CsPrS2 [R-3m]
functional: r2SCAN+rVV10
shear modulus: 25.0 GPa
Young's modulus E: 62.8 GPa
Poisson ratio: 0.26
calculated density: 4.46 g cm⁻³
bulk modulus of elasticity: 43.2 GPa
universal anisotropy factor AU: 0.66

hexagonal Pb3InZr5 [P63/mcm]
functional: DFT-r2SCAN
shear modulus: 61.0 GPa
Young's modulus E: 153 GPa
Poisson ratio: 0.25
calculated density: 9.59 g cm⁻³
bulk modulus of elasticity: 104 GPa
universal anisotropy factor AU: 0.06

trigonal Fe4MnTi [P3m1]
functional: DFT-r2SCAN
shear modulus: 51 GPa
Young's modulus E: 131 GPa

cuprite copper(I) oxide
functional: DFT-r2SCAN
shear modulus: 7.4 GPa
Young's modulus E: 21.8 GPa
Poisson ratio: 0.47
calculated density: 6.21 g cm⁻³
bulk modulus of elasticity: 127 GPa
universal anisotropy factor AU: 0.12
measured: shear modulus = 10.3 GPa (single crystal, ultrasonic), Young's modulus = 30.1 GPa, Poisson's ratio = 0.453 (Cu2O type, 293 K, Hill average from single-crystal elastic constants, ultrasonic pulse), density = 5.9 g/cm³ (cuprite), bulk modulus = 111.96 GPa (298 K, adiabatic)

Sr3(BO3)P [P63/mmc]
functional: r2SCAN+rVV10
shear modulus: 43 GPa
Young's modulus E: 104 GPa

Cu3TaSe3S [R3m]
functional: DFT-r2SCAN
shear modulus: 25 GPa
Young's modulus E: 62 GPa

triclinic Cu2Mn3SnP6O24 [P1]
functional: r2SCAN+U
shear modulus: 46.2 GPa
Young's modulus E: 123 GPa
Poisson ratio: 0.33
calculated density: 3.76 g cm⁻³
bulk modulus of elasticity: 117 GPa
universal anisotropy factor AU: 0.66

rhombohedral CuIrNiSr [R3m]
functional: DFT-r2SCAN
shear modulus: 37.4 GPa
Young's modulus E: 98.7 GPa
Poisson ratio: 0.32
calculated density: 8.56 g cm⁻³
bulk modulus of elasticity: 84.4 GPa
universal anisotropy factor AU: 4.9

C12H22Er2O23 [P1]
functional: r2SCAN+rVV10
shear modulus: 17.4 GPa
Young's modulus E: 45.5 GPa
Poisson ratio: 0.31
calculated density: 2.72 g cm⁻³
bulk modulus of elasticity: 37.8 GPa
universal anisotropy factor AU: 0.65

perovskite IrSrO3 [Pnma]
functional: DFT-r2SCAN
shear modulus: 65 GPa

tetragonal Al4Fe8U [I4/mmm]
functional: DFT-r2SCAN
shear modulus: 63.3 GPa
Young's modulus E: 162 GPa
Poisson ratio: 0.28
calculated density: 7.29 g cm⁻³
bulk modulus of elasticity: 124 GPa
universal anisotropy factor AU: 0.80

rhombohedral SnIn2MnO6 [R3]
functional: r2SCAN+U
shear modulus: 64.6 GPa
Young's modulus E: 172 GPa
Poisson ratio: 0.33
calculated density: 6.69 g cm⁻³
bulk modulus of elasticity: 165 GPa
universal anisotropy factor AU: 0.21

hexagonal Cu4Hf3Si2 [P-62m]
functional: DFT-r2SCAN
shear modulus: 89.6 GPa
Young's modulus E: 227 GPa
Poisson ratio: 0.26
calculated density: 10.4 g cm⁻³
bulk modulus of elasticity: 160 GPa
universal anisotropy factor AU: 0.42

triclinic PdTeSe3 [P-1]
functional: r2SCAN+rVV10
shear modulus: 13.7 GPa
Young's modulus E: 34.6 GPa
Poisson ratio: 0.27
calculated density: 5.83 g cm⁻³
bulk modulus of elasticity: 21.7 GPa
universal anisotropy factor AU: 4.6

Co2Si-type dinickel germanide
functional: DFT-r2SCAN
shear modulus: 48 GPa
Young's modulus E: 133 GPa

tetragonal Al2Ni9Nb [P4/mmm]
functional: DFT-r2SCAN
shear modulus: 104 GPa
Young's modulus E: 267 GPa
Poisson ratio: 0.29
calculated density: 8.27 g cm⁻³
bulk modulus of elasticity: 212 GPa
universal anisotropy factor AU: 0.85